{"formula": "SrLaMnSbO6", "sg": "#7", "xc": "r2SCAN+U shifted to the HSE06 gap", "refractive index at long wavelengths": 2.00, "electronic permittivity": 4.00, "refractive index at 589 nm": 2.04, "birefringence at long wavelengths": 0.018, "birefringence at 589 nm": 0.019, "Abbe number": 31}
{"formula": "Cu2SiTe3", "sg": "#9", "xc": "r2SCAN+rVV10 shifted to the HSE06 gap", "refractive index at long wavelengths": 3.55, "electronic permittivity": 12.6, "refractive index at 589 nm": 3.31, "birefringence at long wavelengths": 0.243, "birefringence at 589 nm": 0.756, "onset of direct absorption at 1 per μm [eV]": 1.06}
{"formula": "TlCuPaS3", "sg": "#63", "xc": "r2SCAN shifted to the HSE06 gap", "refractive index at long wavelengths": 2.48, "electronic permittivity": 6.15, "refractive index at 589 nm": 2.66, "birefringence at long wavelengths": 0.181, "birefringence at 589 nm": 0.255, "onset of direct absorption at 1 per μm [eV]": 2.30}
{"formula": "BaSrY4Cu2O10", "sg": "Pmc21", "xc": "r2SCAN shifted to the HSE06 gap", "refractive index at long wavelengths": 1.97, "electronic permittivity": 3.89, "refractive index at 589 nm": 2.02, "birefringence at long wavelengths": 0.077, "birefringence at 589 nm": 0.098, "Abbe number": 29}
{"formula": "MnV(PO4)2", "sg": "#1", "xc": "r2SCAN+U shifted to the HSE06 gap", "refractive index at long wavelengths": 1.88, "electronic permittivity": 3.55, "refractive index at 589 nm": 1.85, "birefringence at long wavelengths": 0.060, "birefringence at 589 nm": 0.130, "onset of direct absorption at 1 per μm [eV]": 1.85}
{"formula": "CeHIBr", "sg": "#164", "xc": "r2SCAN+rVV10 shifted to the HSE06 gap", "refractive index at long wavelengths": 1.98, "electronic permittivity": 3.91, "refractive index at 589 nm": 2.02, "birefringence at long wavelengths": 0.038, "birefringence at 589 nm": 0.044, "Abbe number": 36}
{"formula": "BaLaAsO", "sg": "#26", "xc": "r2SCAN+rVV10 shifted to the HSE06 gap", "refractive index at long wavelengths": 2.75, "electronic permittivity": 7.55, "refractive index at 589 nm": 3.23, "birefringence at long wavelengths": 0.280, "birefringence at 589 nm": 0.635, "onset of direct absorption at 1 per μm [eV]": 1.11}
{"formula": "Sr4PbCl10", "sg": "#87", "xc": "r2SCAN+rVV10 shifted to the HSE06 gap", "refractive index at long wavelengths": 1.79, "electronic permittivity": 3.20, "refractive index at 589 nm": 1.82, "birefringence at long wavelengths": 0.001, "birefringence at 589 nm": 0.001, "Abbe number": 35}
{"formula": "FeSeS", "sg": "#14", "xc": "r2SCAN shifted to the HSE06 gap", "refractive index at long wavelengths": 3.64, "electronic permittivity": 13.3, "refractive index at 589 nm": 4.26, "birefringence at long wavelengths": 0.383, "birefringence at 589 nm": 0.570, "onset of direct absorption at 1 per μm [eV]": 2.37}
{"formula": "CuAuAl2S4", "sg": "#121", "xc": "r2SCAN shifted to the HSE06 gap", "refractive index at long wavelengths": 2.46, "electronic permittivity": 6.04, "refractive index at 589 nm": 2.65, "birefringence at long wavelengths": 0.073, "birefringence at 589 nm": 0.009, "onset of direct absorption at 1 per μm [eV]": 2.18}
{"formula": "La(SO4)Br", "sg": "#12", "xc": "r2SCAN shifted to the HSE06 gap", "refractive index at long wavelengths": 1.76, "electronic permittivity": 3.10, "refractive index at 589 nm": 1.79, "birefringence at long wavelengths": 0.124, "birefringence at 589 nm": 0.136, "Abbe number": 45}
{"formula": "Li2SrGeO2S2", "sg": "C2", "xc": "r2SCAN shifted to the HSE06 gap", "refractive index at long wavelengths": 1.95, "electronic permittivity": 3.79, "refractive index at 589 nm": 2.00, "birefringence at long wavelengths": 0.159, "birefringence at 589 nm": 0.183, "Abbe number": 26}
{"formula": "Rb2KHfOF5", "sg": "#107", "xc": "r2SCAN shifted to the HSE06 gap", "refractive index at long wavelengths": 1.50, "electronic permittivity": 2.24, "refractive index at 589 nm": 1.51, "birefringence at long wavelengths": 0.062, "birefringence at 589 nm": 0.066, "Abbe number": 70}
{"formula": "YGG (YGG)", "xc": "r2SCAN shifted to the HSE06 gap", "refractive index at long wavelengths": 1.89, "electronic permittivity": 3.57, "refractive index at 589 nm": 1.92, "Abbe number": 49, "onset of direct absorption at 1 per μm [eV]": 5.36, "theoretical onset above band gap [eV]": 0.01, "experiment": "refractive index = 1.931 (at 696.1 nm, minimum deviation), electronic permittivity = 3.72 (garnet)"}
{"formula": "MgV4O8", "sg": "#5", "xc": "r2SCAN+U shifted to the HSE06 gap", "refractive index at long wavelengths": 2.30, "electronic permittivity": 5.31, "refractive index at 589 nm": 3.02, "birefringence at long wavelengths": 0.233, "birefringence at 589 nm": 0.715, "onset of direct absorption at 1 per μm [eV]": 2.09}
{"formula": "AgRuO3", "sg": "R-3c", "xc": "r2SCAN shifted to the HSE06 gap", "refractive index at long wavelengths": 3.18, "electronic permittivity": 10.1, "refractive index at 589 nm": 3.91, "birefringence at long wavelengths": 0.305, "birefringence at 589 nm": 0.064, "onset of direct absorption at 1 per μm [eV]": 1.68}
{"formula": "C13H10I2N2O", "sg": "#15", "xc": "r2SCAN+rVV10 shifted to the HSE06 gap", "refractive index at long wavelengths": 1.91, "electronic permittivity": 3.66, "refractive index at 589 nm": 1.98, "birefringence at long wavelengths": 0.419, "birefringence at 589 nm": 0.486, "Abbe number": 18}
{"formula": "PbCo2(HPO4)(PO4)(OH)·H2O", "sg": "#11", "xc": "r2SCAN+U shifted to the HSE06 gap", "refractive index at long wavelengths": 1.78, "electronic permittivity": 3.16, "refractive index at 589 nm": 1.80, "birefringence at long wavelengths": 0.025, "birefringence at 589 nm": 0.027, "Abbe number": 49}
{"formula": "TmBiCl6", "sg": "C2", "xc": "r2SCAN+rVV10 shifted to the HSE06 gap", "refractive index at long wavelengths": 1.91, "electronic permittivity": 3.64, "refractive index at 589 nm": 1.96, "birefringence at long wavelengths": 0.063, "birefringence at 589 nm": 0.070, "Abbe number": 24}
{"formula": "K2CdO2", "sg": "#60", "xc": "r2SCAN shifted to the HSE06 gap", "refractive index at long wavelengths": 1.81, "electronic permittivity": 3.29, "refractive index at 589 nm": 1.89, "birefringence at long wavelengths": 0.121, "birefringence at 589 nm": 0.130, "Abbe number": 11}
{"formula": "hafnium pyroarsenate (HfAs2O7)", "sg": "#15", "xc": "r2SCAN shifted to the HSE06 gap", "refractive index at long wavelengths": 1.75, "electronic permittivity": 3.07, "refractive index at 589 nm": 1.77, "birefringence at long wavelengths": 0.035, "birefringence at 589 nm": 0.038, "Abbe number": 51}
{"formula": "Nd2CuScS5", "sg": "#36", "xc": "r2SCAN shifted to the HSE06 gap", "refractive index at long wavelengths": 2.90, "electronic permittivity": 8.41, "refractive index at 589 nm": 2.90, "birefringence at long wavelengths": 0.064, "birefringence at 589 nm": 0.279, "onset of direct absorption at 1 per μm [eV]": 1.45}
{"formula": "Ba3ZrF10", "sg": "#63", "xc": "r2SCAN shifted to the HSE06 gap", "refractive index at long wavelengths": 1.55, "electronic permittivity": 2.40, "refractive index at 589 nm": 1.56, "birefringence at long wavelengths": 0.020, "birefringence at 589 nm": 0.021, "Abbe number": 91}
{"formula": "Cs2MoSe4", "sg": "#62", "xc": "r2SCAN+rVV10 shifted to the HSE06 gap", "refractive index at long wavelengths": 2.45, "electronic permittivity": 6.01, "refractive index at 589 nm": 3.34, "birefringence at long wavelengths": 0.044, "birefringence at 589 nm": 0.184, "onset of direct absorption at 1 per μm [eV]": 1.99}